DFT results

At the r2SCAN+rVV10 level, amorphous Hf57Al23Mg20 oxide (remark: a learned potential made the glass) shows a lattice vibrational entropy at 300 K of 2.19 k_B per atom and a ZPE of 73.2 meV per atom.

At the r2SCAN+rVV10 level, non-crystalline HfZrBaOx (Hf:Zr:Ba = 46:29:25) (remark: a learned potential made the glass) shows a lattice vibrational entropy at 300 K of 2.72 k_B per atom and a ZPE of 62.0 meV per atom.

At the r²SCAN level, Ni2Sb3 (R-3c) shows a ΔE_hull of 39 meV per atom, a crystal binding energy relative to isolated atoms of 3.57 eV/atom, a density of states at the Fermi level of 0.48 per eV per atom, a bare electronic specific heat coefficient γ of 5.60 mJ/(mol K²), a volumetric mass density of 8.13 g/cm³ and a formation energy per atom including spin-orbit coupling of -0.175 eV/atom.

According to r2SCAN+rVV10, C18H16MnN5O4 (P-1) has a vibrational entropy S_vib at T = 50 K of 48 J/(mol K), a vibrational entropy S_vib at T = 100 K of 128 J/(mol K), a vibrational entropy S_vib at T = 200 K of 282 J/(mol K), a vibrational entropy S_vib at T = 298 K of 422 J/(mol K), a vibrational entropy S_vib at T = 600 K of 801 J/(mol K) and a vibrational entropy S_vib at T = 1000 K of 1197 J/(mol K).

At the r²SCAN level, CuSn8Y4 (Pmm2) shows a ΔE_hull of 24 meV per atom, a crystal binding energy relative to isolated atoms of 4.15 eV/atom, a density of states at the Fermi level of 0.36 per eV per atom, a bare electronic specific heat coefficient γ of 11.0 mJ/(mol K²), a volumetric mass density of 6.91 g/cm³ and a formation energy per atom including spin-orbit coupling of -0.577 eV/atom.

At the r²SCAN level, Co3Mg2P (P63/mmc) shows a ΔE_hull of 71 meV per atom, a crystal binding energy relative to isolated atoms of 3.77 eV/atom, a density of states at the Fermi level of 0.37 per eV per atom, a bare electronic specific heat coefficient γ of 5.28 mJ/(mol K²) and a volumetric mass density of 5.48 g/cm³.

According to r²SCAN, anti-CdI2-type dititanium monoxide (Ti2O) has a vibrational entropy S_vib at T = 50 K of 1.2 J/(mol K), a vibrational entropy S_vib at T = 100 K of 9.0 J/(mol K), a vibrational entropy S_vib at T = 200 K of 33.9 J/(mol K), a vibrational entropy S_vib at T = 298 K of 56.4 J/(mol K), a vibrational entropy S_vib at T = 600 K of 103.2 J/(mol K) and a vibrational entropy S_vib at T = 1000 K of 140.4 J/(mol K).

According to r2SCAN+rVV10, B3Br3H3N3 (Pnma) has a heat capacity at constant volume (50 K) of 59 J/(mol K), a heat capacity at constant volume (100 K) of 89 J/(mol K), a heat capacity at constant volume (200 K) of 127 J/(mol K), a heat capacity at constant volume (298 K) of 158 J/(mol K), a heat capacity at constant volume (600 K) of 221 J/(mol K) and a heat capacity at constant volume (1000 K) of 254 J/(mol K).

In the lab, BRe3 (Cmcm) shows a Sommerfeld coefficient of 9.6 mJ/(mol K²) (from the heat capacity, on a polycrystal) and a density of 19.66 g/cm³ (X-ray density). At the r²SCAN level, BRe3 (Cmcm) shows a ΔE_hull of 0.0 meV per atom, a crystal binding energy relative to isolated atoms of 7.43 eV/atom, a density of states at the Fermi level of 0.54 per eV per atom, a bare electronic specific heat coefficient γ of 5.12 mJ/(mol K²), a volumetric mass density of 19.2 g/cm³ and a formation energy per atom including spin-orbit coupling of -0.193 eV/atom.

At the r²SCAN level, O8ScV2Y (I-4m2) shows a heat capacity at constant volume (50 K) of 30 J/(mol K), a heat capacity at constant volume (100 K) of 96 J/(mol K), a heat capacity at constant volume (200 K) of 179 J/(mol K), a heat capacity at constant volume (298 K) of 221 J/(mol K), a heat capacity at constant volume (600 K) of 271 J/(mol K) and a heat capacity at constant volume (1000 K) of 288 J/(mol K).

According to r²SCAN, AlRh2Ta (P4/mmm) has a lowest optical phonon frequency at Γ (imaginary shown as negative) of 132.2 cm-1, a linear CTE α_avg (300 K) of 7.921 ppm/°C, a mean Gruneisen parameter ⟨γ⟩ (300 K) of 2.101, an isobaric heat capacity C_p at T = 300 K of 94.48 J/(mol K) and an absolute entropy at 298.15 K of 122.64 J/(mol K).

At the PBEsol+DMFT level, Ta2RhSi2 (P4/mbm) shows an electronic heat capacity coefficient of 7.085 mJ/(mol K²).

According to PET-OMAD-S (machine-learned potential), diindium pentatelluride (In2Te5) (I4/m) has an absolute entropy at 298.15 K of 331.45 J/(mol K).

According to r²SCAN, HfOsTi4 (C2/m) has a ΔE_hull of 11 meV per atom, a crystal binding energy relative to isolated atoms of 5.83 eV/atom, a density of states at the Fermi level of 0.78 per eV per atom, a bare electronic specific heat coefficient γ of 11.04 mJ/(mol K²), a volumetric mass density of 9.06 g/cm³ and a formation energy per atom including spin-orbit coupling of -0.291 eV/atom.

According to r²SCAN, SrCu3S3 (R-3) has a ΔE_hull of 39 meV per atom, a crystal binding energy relative to isolated atoms of 4.05 eV/atom, a density of states at the Fermi level of 0.59 per eV per atom, a bare electronic specific heat coefficient γ of 9.80 mJ/(mol K²) and a volumetric mass density of 4.64 g/cm³.

At the r²SCAN level, O4PdRa2 (I4/mmm) shows a ΔE_hull of 30 meV per atom, a crystal binding energy relative to isolated atoms of 4.48 eV/atom, a density of states at the Fermi level of 0.52 per eV per atom, a bare electronic specific heat coefficient γ of 8.61 mJ/(mol K²), a volumetric mass density of 8.89 g/cm³ and a formation energy per atom including spin-orbit coupling of -1.862 eV/atom.